[PET-MAD-S 1.6 (machine-learned potential)] Ga4PSb3 (P-43m, no. 215): mean atomic volume = 27 Å³ per atom
[GLLB-SC] Rb2HgO2 (I4/mmm) (remark: doubtful): hole effective mass (harmonic mean over directions) = 2.720 m0
[r²SCAN] KSr3Mg4Rh2 (Pm): density = 3.04 g cm⁻³, cohesive energy (E_coh) = 2.61 eV per atom, DOS(EF) = 0.501 per eV per atom
[r²SCAN] Ag2Br5La2O2 (C2/m, no. 12): density = 5.67 g cm⁻³, E_hull (compound itself excluded from the hull) = 26 meV per atom, cohesive energy (E_coh) = 4.31 eV per atom
[PBE+D3(BJ)] SSe3Ti2 (P3m1, no. 156), scandium on the titanium site (Sc_{Ti}) (next to 6 Se), 1/8 substitution: density of states within about 0.4 eV of the Fermi energy = 0.495 states/eV per atom
[GGA-PBEsol] CdSSeZn (P3m1, no. 156): formation enthalpy = -0.7 eV per atom
[r2SCAN, of the electrons alone, at long wavelengths] O6SbSr2Y (Fm-3m, no. 225): refractive index = 1.920, birefringence = 0.000
[r2SCAN+rVV10] Ba2OTe (R-3m, no. 166): formation enthalpy = -2.3 eV per atom
[HSE06+D3] molybdenum sulfide selenide (P-6m2, no. 187): formation enthalpy = -0.9 eV per atom
[r²SCAN] NbO8Ti3 (Cmmm, no. 65): lattice parameter a = 6.564 Å, b lattice parameter = 6.613 Å, lattice parameter c = 5.964 Å
[r²SCAN] TiAl3-type Ga3Nb, ε_biax = +0.75% in the (001) plane: calculated band gap = 0.0 eV
[HSE06+D3] SrCdSbBr (P-3m1): magnetization M = 0.0 μ_B/atom
[r²SCAN] CdO (Fm-3m): mean atomic volume = 13 Å³ per atom [measured: volume 12.94 Å³/atom (diffraction)]
[time-dependent r2SCAN] BRu3Zr (Pm-3m, no. 221): position of the main maximum of −Im(1/ε) in TD-DFT = 23.5 eV
[r2SCAN+rVV10] Ba2S6TiZr (P21/c, no. 14): mean atomic volume = 23 Å³ per atom
[r2SCAN+rVV10] ZrNbTe (P4/nmm): density = 7.39 g cm⁻³, cohesive energy (E_coh) = 5.68 eV per atom, DOS(EF) = 0.86 per eV per atom